Simulation summary

At the DFT-r2SCAN level, ordered LaGa1.5Al1.5 in P-6m2, no. 187 shows a volume of 22 Å³ per atom.
According to DFT-r2SCAN, Y3Ni7Pd2 in R-3m, no. 166 has a volume of 15 Å³ per atom.
According to EAM (force field), Pd5Cu4 in I4/mmm, no. 139 (-1% (100) biaxial strain) has a volume of 14 Å³ per atom.
At the DFT-r2SCAN level, RhAuSn2 in C2/m shows a volume of 21 Å³ per atom.
According to DFT-r2SCAN, CoAl3 in Pnma, no. 62 has a volume of 14 Å³ per atom.
As measured, ScCuS2 (P3m1) has a volume of 18.40 Å³/atom (diffraction). According to DFT-HSE06, ScCuS2 in R-3m, no. 166 has a volume of 22 Å³ per atom.
When Ta2S (Pbcm) is measured, the volume is 17.35 Å³/atom (diffraction). According to r2SCAN+rVV10, Ta2S in P4/ncc has a volume of 18 Å³ per atom.
According to DFT-r2SCAN, KHf2PbS6 in C2/c, no. 15 has a volume of 25 Å³ per atom.
According to DFT-r2SCAN, TlAc(SeO3)2 in R-3 has a volume of 19 Å³ per atom.
At the r2SCAN+rVV10 level, Ba4P2O in I4mm, no. 107 shows a volume of 31 Å³ per atom.
At the PET-OMat-S (machine-learned potential) level, Pb4HgS3Se2 in I4mm shows a volume of 27 Å³ per atom.
At the DFT-r2SCAN level, PdAgAu14 in Amm2, no. 38 shows a volume of 17 Å³ per atom.
According to DFT-r2SCAN, Cs2AcLaSeS3 in Pm, no. 6 has a volume of 35 Å³ per atom.
According to DFT-r2SCAN, Tb3Co2Ge4 in C2/m, no. 12 has a volume of 19 Å³ per atom.
At the DFT-PBEsol level, MgZnPbSnS4 in P2/m, no. 10 shows a volume of 21 Å³ per atom.
At the HISS+SOC level, Ti3Zr in P-6m2 shows a volume of 19 Å³ per atom.
At the DFT-PBEsol level, Ti3SnO8 in P2, no. 3 (uniaxial strain ∥ [100]: +1.5%) shows a volume of 11 Å³ per atom.
At the DFT-r2SCAN level, TmNbO4 in C2/c, no. 15 shows a volume of 12 Å³ per atom.
At the DFT-r2SCAN level, Y4AgGa3 in C2/m shows a volume of 24 Å³ per atom.
At the DFT-r2SCAN level, BaPb2 in Pnma, no. 62 shows a volume of 39 Å³ per atom.
At the DFT-r2SCAN level, W3Mo4 in I4/mmm, no. 139 shows a volume of 16 Å³ per atom.
According to MACE-MPA-0+D3(BJ) (machine-learned potential), SnGe2SiS8 in P-4, no. 81 has a volume of 24 Å³ per atom.
At the DFT-PBEsol level, MgHf2C in R3m, no. 160 shows a volume of 18 Å³ per atom.
In experiments on HIO3 (P212121), the volume is 12.63 Å³/atom (diffraction). At the r2SCAN+rVV10 level, α-HIO3 shows a volume of 12 Å³ per atom.
According to DFT-r2SCAN, Hf4CoGe in P4/mcc, no. 124 has a volume of 19 Å³ per atom.
According to r2SCAN+U, U2O2Cl4F in Cmmm has a volume of 24 Å³ per atom.
According to EAM (force field), ZrCuAl in Imma (-1.5% uniaxial strain along [010]) has a volume of 16 Å³ per atom.
According to DFT-r2SCAN, RbAcF4 in P4/mmm, no. 123 has a volume of 20 Å³ per atom.
According to HSE06+D3, ScHf(CN2)2N in C2, no. 5 has a volume of 12 Å³ per atom.
At the DFT-r2SCAN level, LiLa2Pt4Si3 in P-4m2 shows a volume of 18 Å³ per atom.
When Cd3(AsO4)2 (P21/c) is measured, the volume is 13.91 Å³/atom (diffraction). According to DFT-r2SCAN, Cd3(AsO4)2 in P21/c, no. 14 has a volume of 14 Å³ per atom.
At the rVV10 level, C15H10Se2 in P-1, no. 2 shows a volume of 11 Å³ per atom.